DFT results

DFT (r2SCAN) run on URuB₄ [Cmmm, No. 65], +1% [001] uniaxial strain finished: length of lattice vector a = 7.276 Å, length of lattice vector b = 9.341 Å, length of lattice vector c = 3.552 Å, D_calc = 10.52 g/cm^3, nearest-neighbor distance averaged over all atoms = 1.973 Å, shortest U–neighbor distance in the first coordination shell = 2.627 Å
DFT (PBEsol) run on Cr₂Co₃Sn₂ [R3m, No. 160], (0001) in-plane biaxial strain of +1% finished: length of lattice vector a = 4.167 Å, length of lattice vector c = 19.72 Å, D_calc = 8.702 g/cm^3, nearest-neighbor distance averaged over all atoms = 2.472 Å, shortest Cr–neighbor distance in the first coordination shell = 2.407 Å, longest Cr bond length in the first coordination shell = 2.850 Å
DFT (PBEsol) run on cadmium germanium phosphide chalcopyrite, I4̄ ordered phase finished: length of lattice vector a = 5.716 Å, length of lattice vector c = 10.84 Å, D_calc = 4.632 g/cm^3, nearest-neighbor distance averaged over all atoms = 2.386 Å [lab value: CdGeP2 (I-42d): a = 5.741, c = 10.775 Å, density = 4.66 g/cm³ (298 K, X-ray)]
DFT (r2SCAN) run on SrLa₂Al₂Ge₄ [P1, No. 1], Cm ordered phase finished: length of lattice vector a = 4.275 Å, length of lattice vector b = 6.328 Å, length of lattice vector c = 8.904 Å, D_calc = 5.571 g/cm^3, nearest-neighbor distance averaged over all atoms = 2.730 Å
AM05 run on rock-salt ytterbium monoselenide [Fm3̄m, No. 225] finished: length of lattice vector a = 5.738 Å [lab value: a = 5.66 Å (diffraction)]
rev-vdW-DF2 run on rhombohedral molybdenum disulfide finished: length of lattice vector a = 3.171 Å, length of lattice vector c = 18.44 Å, D_calc = 4.964 g/cm^3, nearest-neighbor distance averaged over all atoms = 2.410 Å, shortest Mo–neighbor distance in the first coordination shell = 2.410 Å, longest Mo bond length in the first coordination shell = 2.410 Å [lab value: a = 3.16, c = 18.45 Å (rhombohedral), density = 5.0098 g/cm³ (3R, single crystal)]
DFT (r2SCAN) run on TiNbW₂N₄ [Amm2, No. 38] finished: length of lattice vector a = 2.882 Å, length of lattice vector b = 5.643 Å, length of lattice vector c = 9.989 Å
DFT (r2SCAN) run on Zr₃Fe₂Cu [Cmmm, No. 65], (001) in-plane biaxial strain of -1% finished: length of lattice vector a = 4.497 Å, length of lattice vector b = 13.44 Å, length of lattice vector c = 3.178 Å, D_calc = 7.759 g/cm^3, nearest-neighbor distance averaged over all atoms = 2.723 Å, shortest Cu–neighbor distance in the first coordination shell = 2.753 Å